* RbSbSe2 (R-3m): DFT-r2SCAN volume 31.0 Å³/atom
* Tm2O3 (P-3m1): DFT-r2SCAN volume 12.8 Å³/atom [observed: Tm2O3 (Ia-3): volume 14.43 Å³/atom (diffraction)]
* Ti3CdN (Pm-3m, cubic): PET-OMat-S (machine-learned potential) volume 14.7 Å³/atom
* TiSnO4 (Pnc2, orthorhombic): DFT-r2SCAN volume 11.1 Å³/atom